| Crystal | Symmetry | Case | Theory | Remark | Average volume per atom [Å³ per atom] | experiment |
|---|---|---|---|---|---|---|
| tetragonal CaFe<sub>2</sub>Al<sub>3</sub> | P4/mmm | - | DFT-PBEsol | doubtful: it relaxed to a cell whose proportions differ from the given one's by over 8% | 15 | - |
| orthorhombic BaAg<sub>2</sub>GaO<sub>4</sub> | I222 | - | DFT-r2SCAN | - | 15 | - |
| CrSi2-type TaGe<sub>2</sub> | - | - | PET-OMAD-S (machine-learned potential) | - | 16 | volume 15.79 Å³/atom (diffraction) |
| rhombohedral HfCuPd<sub>3</sub>Zn | R3m | - | DFT-r2SCAN | - | 16 | - |
| monoclinic Cs<sub>2</sub>Er<sub>2</sub>NpS<sub>6</sub> | C2/m | - | r2SCAN+rVV10 | - | 30 | - |
| triclinic CuNi<sub>3</sub>O<sub>7</sub> | P-1 | - | DFT-r2SCAN | - | 10 | - |
| monoclinic Cs<sub>2</sub>K<sub>2</sub>NaReO<sub>6</sub> | C2/m | - | DFT-r2SCAN | - | 18 | - |
| trigonal TaNbSi<sub>3</sub>C<sub>5</sub> | P3m1 | - | mBEEF | - | 12 | - |
| tetragonal LaIrZnGe<sub>2</sub> | I-4m2 | - | DFT-r2SCAN | - | 19 | - |
| monoclinic ordered Sn<sub>0.75</sub>Si<sub>0.25</sub>O<sub>2</sub> | C2 | - | DFT-r2SCAN | - | 21 | - |
| rhombohedral SnBiTe<sub>3</sub> | R-3 | - | rev-vdW-DF2 | - | 36 | - |
| cubic Cs<sub>2</sub>KLuI<sub>6</sub> | Fm-3m | - | r2SCAN+rVV10 | - | 48 | - |
| hexagonal ZrAgIn | P6<sub>3</sub>/mmc | - | DFT-r2SCAN | - | 20 | - |
| Zr4CoNiPt2 | Pm | - | DFT-HSE06 | - | 18 | - |
| orthorhombic GaAl<sub>2</sub>BP<sub>4</sub> | Pmm2 | under 4.5 GPa | DFT-HSE06 | - | 17 | - |
| tetragonal TaVP<sub>2</sub>O<sub>10</sub> | P4mm | under 6 GPa | DFT-HSE06 | - | 11 | - |
| tetragonal Ba<sub>2</sub>AuZn<sub>3</sub>Sn<sub>4</sub> | P-4m2 | - | DFT-r2SCAN | - | 26 | - |
| monoclinic TiNb<sub>5</sub>C<sub>4</sub> | C2/m | - | DFT-r2SCAN | - | 13 | - |
| Rb2InGaAs2O | Cm | at 4 GPa | PET-OMAD-S+D3(BJ) (machine-learned potential) | - | 22 | - |
| orthorhombic Zn<sub>2</sub>SiO<sub>4</sub> | Pnma | - | DFT-r2SCAN | - | 11 | Zn2SiO4 (R-3): volume 12.42 Å³/atom (diffraction) |
| KNaBeGeF6 | R3 | - | DFT-r2SCAN | - | 16 | - |
| trigonal LiY<sub>6</sub>Al<sub>3</sub>Se<sub>14</sub> | P3 | - | r2SCAN+rVV10 | - | 23 | - |
| orthorhombic CrCoAlB<sub>2</sub> | Amm2 | - | DFT-r2SCAN | - | 9 | - |
| GaNbTe3 | P4/nmm | - | r2SCAN+rVV10 | - | 29 | - |
| monoclinic Zn<sub>2</sub>VIO<sub>7</sub> | Pc | - | DFT-r2SCAN | - | 13 | volume 12.99 Å³/atom (293 K, diffraction) |
| monoclinic CdN<sub>2</sub>F<sub>2</sub> | C2/m | - | HSE06+D3(BJ) | - | 16 | - |
| GaTe0.114S0.886 | P63/mmc | random alloy | r2SCAN+rVV10 | The cell didn't keep the structure that is given, since the atoms of one kind of site moved 0.13 Å together, so its values are those of a distorted form | 23 | - |
| TbRh3B | Pm-3m | - | DFT-r2SCAN | - | 15 | volume 14.55 Å³/atom (diffraction) |
| monoclinic Cs<sub>2</sub>Cu<sub>3</sub>ZrF<sub>12</sub> | P2<sub>1</sub>/m | - | DFT-r2SCAN | - | 16 | volume 16.13 Å³/atom (125 K, diffraction) |
| triclinic Mg<sub>4</sub>ZnCdSe<sub>6</sub> | P1 | - | DFT-r2SCAN | - | 26 | - |
| tetragonal Mg<sub>4</sub>RhAg | P4/mmm | - | AM05 | - | 18 | - |
| orthorhombic Ni<sub>5</sub>Al<sub>3</sub> | Cmmm | (100) biaxial strain, ε = +2% | DFT-r2SCAN | - | 11 | - |